Tl2P2S6 in #71, element: Tl / a learned potential, harmonic, on a structure that the potential relaxed and DFT didn't / upper-to-lower edge frequency ratio of the lowest phonon band gap (machine-learning potential, 1 if no gap): 1.15 / vibrational zero-point energy calculated with a machine learning force field: 43.1 meV atom⁻¹ / MLIP vibrational entropy S_vib at 298 K: 350 J/(mol K) / Tl phonon band center (MLIP): 40 1/cm / single-axis rms vibrational amplitude of thallium at 298 K with a machine learning interatomic potential: 0.174 Å
MgV2O4 in I-4 / PET-OMat, harmonic (on a structure that the potential relaxed and DFT didn't) / upper-to-lower edge frequency ratio of the lowest phonon band gap (machine-learning potential, 1 if no gap): 1.14 / vibrational zero-point energy calculated with a machine learning force field: 65.3 meV atom⁻¹ / MLIP vibrational entropy S_vib at 298 K: 136.5 J/(mol K) / harmonic phonon heat capacity at 298 K calculated with a machine-learned potential: 134.4 J/(mol K)
Be4SiN4 in #25 / a learned potential, harmonic, on a structure that the potential relaxed and DFT didn't / upper-to-lower edge frequency ratio of the lowest phonon band gap (machine-learning potential, 1 if no gap): 1 / vibrational zero-point energy calculated with a machine learning force field: 120.9 meV atom⁻¹ / MLIP vibrational entropy S_vib at 298 K: 58.5 J/(mol K)
UGd2O4Se in #166 / PET-OMat, harmonic (on a structure that the potential relaxed and DFT didn't) / upper-to-lower edge frequency ratio of the lowest phonon band gap (machine-learning potential, 1 if no gap): 1.22 / vibrational zero-point energy calculated with a machine learning force field: 44.9 meV atom⁻¹ / MLIP vibrational entropy S_vib at 298 K: 218.4 J/(mol K) / harmonic phonon heat capacity at 298 K calculated with a machine-learned potential: 174.4 J/(mol K)
AlLiSi3O8 in #5, element: Li / a learned potential, harmonic, on a structure that the potential relaxed and DFT didn't / upper-to-lower edge frequency ratio of the lowest phonon band gap (machine-learning potential, 1 if no gap): 1.1 / vibrational zero-point energy calculated with a machine learning force field: 98.5 meV atom⁻¹ / MLIP vibrational entropy S_vib at 298 K: 188 J/(mol K) / Li phonon band center (MLIP): 211 1/cm / single-axis rms vibrational amplitude of lithium at 298 K with a machine learning interatomic potential: 0.182 Å
perovskite-type VCdO3 / a learned potential, harmonic, on a structure that the potential relaxed and DFT didn't / upper-to-lower edge frequency ratio of the lowest phonon band gap (machine-learning potential, 1 if no gap): 1 / vibrational zero-point energy calculated with a machine learning force field: 62.1 meV atom⁻¹ / MLIP vibrational entropy S_vib at 298 K: 103.5 J/(mol K)
ZnAl2GeN4 in Pmn21, element: Ge / a learned potential, harmonic, on a structure that the potential relaxed and DFT didn't / upper-to-lower edge frequency ratio of the lowest phonon band gap (machine-learning potential, 1 if no gap): 1.06 / vibrational zero-point energy calculated with a machine learning force field: 89.6 meV atom⁻¹ / MLIP vibrational entropy S_vib at 298 K: 104.0 J/(mol K) / Ge phonon band center (MLIP): 292 1/cm / single-axis rms vibrational amplitude of germanium at 298 K with a machine learning interatomic potential: 0.051 Å
Tc3Nb3Na2Te6 in #174, element: Na / a learned potential, harmonic, on a structure that the potential relaxed and DFT didn't / upper-to-lower edge frequency ratio of the lowest phonon band gap (machine-learning potential, 1 if no gap): 1.05 / vibrational zero-point energy calculated with a machine learning force field: 27.8 meV atom⁻¹ / MLIP vibrational entropy S_vib at 298 K: 517 J/(mol K) / Na phonon band center (MLIP): 104 1/cm / single-axis rms vibrational amplitude of sodium at 298 K with a machine learning interatomic potential: 0.186 Å
CuLiK2Si4 in #40 / a learned potential, harmonic, on a structure that the potential relaxed and DFT didn't / upper-to-lower edge frequency ratio of the lowest phonon band gap (machine-learning potential, 1 if no gap): 1.06 / vibrational zero-point energy calculated with a machine learning force field: 38.1 meV atom⁻¹ / MLIP vibrational entropy S_vib at 298 K: 256.0 J/(mol K)
Cd4CsAs3 in #123, element: Cs / PET-MAD, harmonic, on a structure that the potential relaxed and DFT didn't / upper-to-lower edge frequency ratio of the lowest phonon band gap (machine-learning potential, 1 if no gap): 1 / vibrational zero-point energy calculated with a machine learning force field: 18.4 meV atom⁻¹ / MLIP vibrational entropy S_vib at 298 K: 379.2 J/(mol K) / Cs phonon band center (MLIP): 51 1/cm / mean force constant of Cs from a machine-learned potential: 22 N/m / single-axis rms vibrational amplitude of cesium at 0 K with a machine learning interatomic potential: 0.0513 Å
CsLiHf2S5 in Cm / a learned potential, harmonic, on a structure that the potential relaxed and DFT didn't / upper-to-lower edge frequency ratio of the lowest phonon band gap (machine-learning potential, 1 if no gap): 1.08 / vibrational zero-point energy calculated with a machine learning force field: 37.5 meV atom⁻¹ / MLIP vibrational entropy S_vib at 298 K: 293.4 J/(mol K)
CsTaP2O8 in #11 / a learned potential, harmonic, on a structure that the potential relaxed and DFT didn't / upper-to-lower edge frequency ratio of the lowest phonon band gap (machine-learning potential, 1 if no gap): 1.14 / vibrational zero-point energy calculated with a machine learning force field: 88.0 meV atom⁻¹ / MLIP vibrational entropy S_vib at 298 K: 245 J/(mol K)
Ag3TlO3 in #13 / PET-MAD, harmonic, on a structure that the potential relaxed and DFT didn't / upper-to-lower edge frequency ratio of the lowest phonon band gap (machine-learning potential, 1 if no gap): 1.12 / vibrational zero-point energy calculated with a machine learning force field: 39.5 meV atom⁻¹ / MLIP vibrational entropy S_vib at 298 K: 240.1 J/(mol K)
PdSr2C3 in #164 / a learned potential, harmonic, on a structure that the potential relaxed and DFT didn't / upper-to-lower edge frequency ratio of the lowest phonon band gap (machine-learning potential, 1 if no gap): 1 / vibrational zero-point energy calculated with a machine learning force field: 89.6 meV atom⁻¹ / MLIP vibrational entropy S_vib at 298 K: 157.8 J/(mol K)
NaBaTeF in P4/nmm, element: Na / a learned potential, harmonic, on a structure that the potential relaxed and DFT didn't / upper-to-lower edge frequency ratio of the lowest phonon band gap (machine-learning potential, 1 if no gap): 1 / vibrational zero-point energy calculated with a machine learning force field: 26.3 meV atom⁻¹ / MLIP vibrational entropy S_vib at 298 K: 153.6 J/(mol K) / Na phonon band center (MLIP): 171 1/cm / single-axis rms vibrational amplitude of sodium at 298 K with a machine learning interatomic potential: 0.133 Å
Cs2GeI3Cl in #36 / a learned potential, harmonic, on a structure that the potential relaxed and DFT didn't / upper-to-lower edge frequency ratio of the lowest phonon band gap (machine-learning potential, 1 if no gap): 1.08 / vibrational zero-point energy calculated with a machine learning force field: 14.0 meV atom⁻¹ / MLIP vibrational entropy S_vib at 298 K: 387.8 J/(mol K)
CuNaS in #63, element: Cu / PET-OMAD, harmonic (on a structure that the potential relaxed and DFT didn't) / upper-to-lower edge frequency ratio of the lowest phonon band gap (machine-learning potential, 1 if no gap): 1.12 / vibrational zero-point energy calculated with a machine learning force field: 32.4 meV atom⁻¹ / MLIP vibrational entropy S_vib at 298 K: 106.2 J/(mol K) / harmonic phonon heat capacity at 298 K calculated with a machine-learned potential: 69.3 J/(mol K) / Cu phonon band center (MLIP): 141 1/cm / single-axis rms vibrational amplitude of copper at 298 K with a machine learning interatomic potential: 0.148 Å
BeVO6P in #1 / a learned potential, harmonic, on a structure that the potential relaxed and DFT didn't / upper-to-lower edge frequency ratio of the lowest phonon band gap (machine-learning potential, 1 if no gap): 1.02 / vibrational zero-point energy calculated with a machine learning force field: 98.4 meV atom⁻¹ / MLIP vibrational entropy S_vib at 298 K: 139.5 J/(mol K)
TaLiH4 in #141, element: H / PET-MAD, harmonic, on a structure that the potential relaxed and DFT didn't / upper-to-lower edge frequency ratio of the lowest phonon band gap (machine-learning potential, 1 if no gap): 1.62 / vibrational zero-point energy calculated with a machine learning force field: 175.6 meV atom⁻¹ / MLIP vibrational entropy S_vib at 298 K: 54.0 J/(mol K) / H phonon band center (MLIP): 1290 1/cm / mean force constant of H from a machine-learned potential: 104 N/m / single-axis rms vibrational amplitude of hydrogen at 0 K with a machine learning interatomic potential: 0.1186 Å
KCu3S2 in P-3m1, element: K / a learned potential, harmonic, on a structure that the potential relaxed and DFT didn't / upper-to-lower edge frequency ratio of the lowest phonon band gap (machine-learning potential, 1 if no gap): 1.4 / vibrational zero-point energy calculated with a machine learning force field: 32.4 meV atom⁻¹ / MLIP vibrational entropy S_vib at 298 K: 220.2 J/(mol K) / K phonon band center (MLIP): 96 1/cm / single-axis rms vibrational amplitude of potassium at 298 K with a machine learning interatomic potential: 0.168 Å
In3La in #221, element: La / a learned potential, harmonic, on a structure that the potential relaxed and DFT didn't / upper-to-lower edge frequency ratio of the lowest phonon band gap (machine-learning potential, 1 if no gap): 1.06 / vibrational zero-point energy calculated with a machine learning force field: 17.8 meV atom⁻¹ / MLIP vibrational entropy S_vib at 298 K: 184.4 J/(mol K) / La phonon band center (MLIP): 119 1/cm / single-axis rms vibrational amplitude of lanthanum at 298 K with a machine learning interatomic potential: 0.080 Å
Te3O5F2 in #4 / a learned potential, harmonic, on a structure that the potential relaxed and DFT didn't / upper-to-lower edge frequency ratio of the lowest phonon band gap (machine-learning potential, 1 if no gap): 1.24 / vibrational zero-point energy calculated with a machine learning force field: 60.0 meV atom⁻¹ / MLIP vibrational entropy S_vib at 298 K: 242 J/(mol K)
RhNbScH2 in #129, element: H / a learned potential, harmonic, on a structure that the potential relaxed and DFT didn't / upper-to-lower edge frequency ratio of the lowest phonon band gap (machine-learning potential, 1 if no gap): 3.01 / vibrational zero-point energy calculated with a machine learning force field: 111.1 meV atom⁻¹ / MLIP vibrational entropy S_vib at 298 K: 91.5 J/(mol K) / H phonon band center (MLIP): 1209 1/cm / single-axis rms vibrational amplitude of hydrogen at 298 K with a machine learning interatomic potential: 0.127 Å
Au4BaK in #191, element: Au / a learned potential, harmonic, on a structure that the potential relaxed and DFT didn't / upper-to-lower edge frequency ratio of the lowest phonon band gap (machine-learning potential, 1 if no gap): 1.06 / vibrational zero-point energy calculated with a machine learning force field: 15.4 meV atom⁻¹ / MLIP vibrational entropy S_vib at 298 K: 306.6 J/(mol K) / Au phonon band center (MLIP): 72 1/cm / single-axis rms vibrational amplitude of gold at 298 K with a machine learning interatomic potential: 0.131 Å
Rb2GeBr6 in #225 / a learned potential, harmonic, on a structure that the potential relaxed and DFT didn't / upper-to-lower edge frequency ratio of the lowest phonon band gap (machine-learning potential, 1 if no gap): 1.29 / vibrational zero-point energy calculated with a machine learning force field: 19.6 meV atom⁻¹ / MLIP vibrational entropy S_vib at 298 K: 423.0 J/(mol K)
ZrPbBa2O6 in #127 / a learned potential, harmonic, on a structure that the potential relaxed and DFT didn't / upper-to-lower edge frequency ratio of the lowest phonon band gap (machine-learning potential, 1 if no gap): 1.15 / vibrational zero-point energy calculated with a machine learning force field: 51.2 meV atom⁻¹ / MLIP vibrational entropy S_vib at 298 K: 258 J/(mol K)
Y2IClO6 in #1, element: I / a learned potential, harmonic, on a structure that the potential relaxed and DFT didn't / upper-to-lower edge frequency ratio of the lowest phonon band gap (machine-learning potential, 1 if no gap): 1.05 / vibrational zero-point energy calculated with a machine learning force field: 67.4 meV atom⁻¹ / MLIP vibrational entropy S_vib at 298 K: 206 J/(mol K) / I phonon band center (MLIP): 293 1/cm
CuTlS in #129, element: Cu / a learned potential, harmonic, on a structure that the potential relaxed and DFT didn't / upper-to-lower edge frequency ratio of the lowest phonon band gap (machine-learning potential, 1 if no gap): 1.2 / vibrational zero-point energy calculated with a machine learning force field: 21.5 meV atom⁻¹ / MLIP vibrational entropy S_vib at 298 K: 138.9 J/(mol K) / Cu phonon band center (MLIP): 95 1/cm / single-axis rms vibrational amplitude of copper at 298 K with a machine learning interatomic potential: 0.158 Å; vs expt.: standard entropy 132.4 J/(mol K) (298 K, EMF of cells with a Cu+ solid electrolyte)
Ni3NaO6 in #12 / PET-OMat, harmonic (on a structure that the potential relaxed and DFT didn't) / upper-to-lower edge frequency ratio of the lowest phonon band gap (machine-learning potential, 1 if no gap): 1 / vibrational zero-point energy calculated with a machine learning force field: 74.1 meV atom⁻¹ / MLIP vibrational entropy S_vib at 298 K: 167 J/(mol K) / harmonic phonon heat capacity at 298 K calculated with a machine-learned potential: 180 J/(mol K)
SnLu2Te4 in #62 / PET-MAD, harmonic, on a structure that the potential relaxed and DFT didn't / upper-to-lower edge frequency ratio of the lowest phonon band gap (machine-learning potential, 1 if no gap): 1 / vibrational zero-point energy calculated with a machine learning force field: 16.8 meV atom⁻¹ / MLIP vibrational entropy S_vib at 298 K: 337.4 J/(mol K)
carbon (C) in #194 / PET-MAD, harmonic (on a structure that the potential relaxed and DFT didn't) / upper-to-lower edge frequency ratio of the lowest phonon band gap (machine-learning potential, 1 if no gap): 1 / vibrational zero-point energy calculated with a machine learning force field: 169.4 meV atom⁻¹ / MLIP vibrational entropy S_vib at 298 K: 6.5 J/(mol K) / harmonic phonon heat capacity at 298 K calculated with a machine-learned potential: 8.6 J/(mol K); vs expt.: C (diamond, Fd-3m): heat capacity 6.11 J/(mol K) (300 K, type IIa); C (graphite, P63/mmc): standard entropy 5.69 J/(mol K) (298 K)
Pt5La in #191, element: La / PET-MAD, harmonic (on a structure that the potential relaxed and DFT didn't) / upper-to-lower edge frequency ratio of the lowest phonon band gap (machine-learning potential, 1 if no gap): 1 / vibrational zero-point energy calculated with a machine learning force field: 19.9 meV atom⁻¹ / MLIP vibrational entropy S_vib at 298 K: 267.6 J/(mol K) / harmonic phonon heat capacity at 298 K calculated with a machine-learned potential: 145.8 J/(mol K) / La phonon band center (MLIP): 93 1/cm / single-axis rms vibrational amplitude of lanthanum at 298 K with a machine learning interatomic potential: 0.094 Å